Y₂Ru₂CP₂ (C2/m) by DFT-r2SCAN => shear modulus of elasticity 66.6 GPa, Young's modulus (Y) 172 GPa, Poisson's coefficient ν 0.29, crystal density 6.54 g/cm³, bulk modulus B 134 GPa, universal anisotropy 0.68
WC-type NbN, under +1.5% shear between [0001] and [112̄0] by DFT-r2SCAN => density of states N(E) averaged over approximately E_F ± 0.2 eV 0.090 states/eV per atom, elastic strain energy 1.760 meV per atom, shear stress 3.402 GPa
Sr2YSbO6 (P21/c) by DFT-r2SCAN => bulk modulus K 145 GPa
Fe₇Ni₅ (Cmmm) by r²SCAN+DMFT at 600 K with a fixed double counting => relative change in resistivity for a tenfold reduction in the assumed scattering rate 5 %, paramagnetic PF (DMFT, 600 K) 0.1 μW/(cm K²), electronic thermal conductivity κ_e in the paramagnetic state at 600 K from DMFT 17.6 W/(m·K)
Ho₂Ni₂Al (Immm) by DFT-r2SCAN => zz component of the Ni electric-field-gradient tensor in its principal axis system 5.05 ×10²¹ V/m², quadrupole asymmetry parameter for nickel 0.06, magnitude of the Ni quadrupole coupling constant 19.8 MHz, highest ν_NQR(Ni) 9.89 MHz, zz component of the Al electric-field-gradient tensor in its principal axis system 2.03 ×10²¹ V/m², quadrupole asymmetry parameter for aluminum 0.61
Ba2CuZn (P63/mmc), (10-10) surface, 11.5 Å film by DFT-HSE06 (remark: doubtful) => density of states N(E) averaged over approximately E_F ± 0.2 eV 0.726 states/eV per atom
a-ZrO₂ with a crystalline W₃AlN₄ overlayer, interfacial oxygen 4.5 nm⁻² by DFT-r2SCAN (remark: a learned potential made the glass) => vacuum work function of the separated metal slab 5.847 eV
Cd2SnO4 (C2/m) by DFT-r2SCAN => effective mass of electrons 0.20 mₑ [measured: Cd2SnO4 (Fd-3m): electron mass = 0.22 m_e (film, method of four coefficients)]
Y3AgZn3 (C2/m) by DFT-r2SCAN => E_f -0.33 eV per atom
MgCdHgS₃ (Imm2), (010) face, thickness t = 10.3 Å by DFT-HSE06 => γ_surf 0.41 J/m²
ZrAuAl (F4̄3m) by DFT-r2SCAN => linear pressure coefficient of E_g 0.8 meV/GPa, calculated slope of E_g versus the natural logarithm of volume -0.10 eV, calculated slope of the minimum direct gap vs. ln(V/V_0) -0.10 eV, bulk modulus B 128 GPa
Pt₆AgAu (P4/mmm), (1+1) SL by DFT-PBEsol => volume 15.4 Å³/atom